Simulation summary

Formula & Space group & Theory & Result & experimental value \\
\hline
2H-zinc monosulfide & - & PET-OMAD-S (machine-learned potential) & average volume per atom 19.2 Å3/atom & volume 19.81 Å³/atom (diffraction) \\
Zn$_{9}$Pt$_{2}$Sr$_{3}$ & Immm, No. 71 & r²SCAN & σ$_{abs}$/V for a small spherical nanoparticle in water at λ = 400–700 nm 26 μm²/μm³; σ$_{abs}$/V for a small spherical nanoparticle in water at λ = 700–1350 nm 4.2 μm²/μm³ & - \\